Calculated properties

## Tb2TaWC3 (space group Cm)
PET-OMat, quasi-harmonic to first order, at constant pressure, on a structure that the potential relaxed and DFT didn't results
constant-pressure heat capacity at 300 K from a machine-learning potential: 142.8 J/(mol K)

## rock-salt lithium bromide (LiBr), under 10 GPa
PET-OMAD-S (machine-learned potential) results
directionally averaged linear coefficient of thermal expansion (CTE) at 300 K: 14.16 ppm/K
average Grüneisen parameter at 300 K: 1.401
constant-pressure heat capacity (Cp) at 300 K: 45.38 J/(mol K)
entropy (298.15 K): 58.42 J/(mol K)
experiment: LiBr (Fm-3m) at ambient pressure: linear thermal expansion coefficient = 49.8 10⁻⁶/K (300 K), heat capacity = 48.9 J/(mol K) (300 K), standard entropy = 74.3 J/(mol K) (298 K); LiBr (NaCl structure, Fm-3m) at ambient pressure: Grüneisen parameter = 1.88 (298 K, thermodynamic)

## CrF2Li3O2 (space group R-3m)
harmonic phonons (r²SCAN+U, with PBEsol+U's Born charges) results
r2SCAN+U harmonic constant-volume heat capacity at 298 K: 153.6 J/(mol K)

## Li2ScTl (space group Fm-3m)
PBEsol, harmonic, at constant volume results
harmonic lattice specific heat at 298 K computed with the PBEsol functional: 86.8 J/(mol K)

## O2-LiCoO2 (space group P63mc)
r²SCAN+U, harmonic results
ratio of upper to lower edge of the lowest phonon band gap (r2SCAN+U, 1 if no gap): 1
phonon zero-point energy EZP from r2SCAN with a Hubbard U correction: 81.1 meV per atom
r2SCAN+U vibrational entropy S_vib at 298 K: 50.4 J/(mol K)
experiment: LiCoO2 (R-3m): standard entropy = 52.44 J/(mol K) (298.15 K, adiabatic calorimetry)

## BrNbSe (space group R3m)
a learned potential, harmonic, at constant volume, on a structure that the potential relaxed and DFT didn't results
harmonic heat capacity at 298 K by a learned potential: 69.3 J/(mol K)

## O3-NaScO2 (space group R-3m)
DFT-PBEsol results
entropy (298.15 K): 72.80 J/(mol K)

## AlNaSi (space group P4/nmm)
PET-OMAD-S (machine-learned potential) results
minimum optical phonon frequency ω_min at the Γ point (imaginary modes negative): 123.8 cm^-1
directionally averaged linear coefficient of thermal expansion (CTE) at 300 K: 21.13 ppm/K
basal-plane linear expansion coefficient α⊥ at 300 K: 17.44 ppm/K
c-axis coefficient of thermal expansion (CTE) at 300 K: 28.51 ppm/K
average Grüneisen parameter at 300 K: 1.292
constant-pressure heat capacity (Cp) at 300 K: 69.81 J/(mol K)

## elpasolite Cl6Cs2LiLu
r²SCAN+rVV10, harmonic results
r2SCAN phonon entropy Sph(298 K): 406 J/(mol K)
ω_min at cell-doubling q-points (r2SCAN, negative if imaginary): 38 cm^-1
frequency of the top phonon branch at Γ at the r2SCAN level, ignoring LO-TO splitting: 293 cm^-1
mean vibrational frequency from the r²SCAN functional: 134 cm^-1
zero-point energy (ZPE) calculated with r2SCAN: 25.0 meV per atom
top-to-bottom frequency ratio of the lowest-lying gap in the r2SCAN+vdW phonon spectrum (set to 1 in the absence of a gap): 1.33

## Rb3PbSc2O4 (space group P1)
a learned potential, harmonic, at constant volume, on a structure that the potential relaxed and DFT didn't results
harmonic heat capacity at 298 K by a learned potential: 213 J/(mol K)

## wurtzite indium arsenide (InAs)
DFT-PBEsol results
entropy (298.15 K): 78.82 J/(mol K)
experiment: InAs (F-43m): standard entropy = 75.7 J/(mol K) (single crystal, 298 K)

## fcc copper (Cu), under 6 GPa
PET-OMAD-S (machine-learned potential) results
directionally averaged linear coefficient of thermal expansion (CTE) at 300 K: 13.88 ppm/K
average Grüneisen parameter at 300 K: 2.155
constant-pressure heat capacity (Cp) at 300 K: 23.89 J/(mol K)
entropy (298.15 K): 29.99 J/(mol K)
experiment: Cu (Fm-3m) at ambient pressure: linear thermal expansion coefficient = 17 10⁻⁶/K (mean value), Grüneisen parameter = 1.9 (300 K, nominal value), heat capacity = 24.7 J/(mol K) (average value), standard entropy = 33 J/(mol K) (298 K)